Computed values

Task: estimate the DFT-HSE06 result for Rb2Te3 (Pnma).
Answer: calculated least direct gap 1.64 eV

Task: estimate the DFT-PBE result for vacancy-ordered double perovskite cesium hexachloroplumbate(IV).
Answer: calculated least direct gap 1.41 eV

Q: What does DFT-HSE06 give for TlI-type thallium bromide?
A: The calculated least direct gap is 2.69 eV.
Experiment gives TlBr (Pm-3m) a smallest direct gap of 3.05 eV (optical).

Task: estimate the DFT-HSE06 result for C3NCl (P21/m).
Answer: calculated least direct gap 5.00 eV

Task: estimate the DFT-HSE06 result for CsYZnTe3 (Cmcm).
Answer: calculated least direct gap 2.19 eV

Q: What does r2SCAN+U give for CsTlMnO3 (P21/m)?
A: The calculated least direct gap is 2.79 eV.

Task: estimate the DFT-HSE06 result for SrHgSiTe4 (C2).
Answer: calculated least direct gap 0.87 eV

Q: What does DFT-HSE06 give for RbPdF3 (Pm-3m)?
A: The calculated least direct gap is 4.02 eV, the density is 5.10 g/cm³ and the energy above competing phases is 3 meV/atom.
Experimentally, RbPdF3 (Pm-3m) has a density of 5.2 g/cm³ (cubic perovskite, single crystal, X-ray).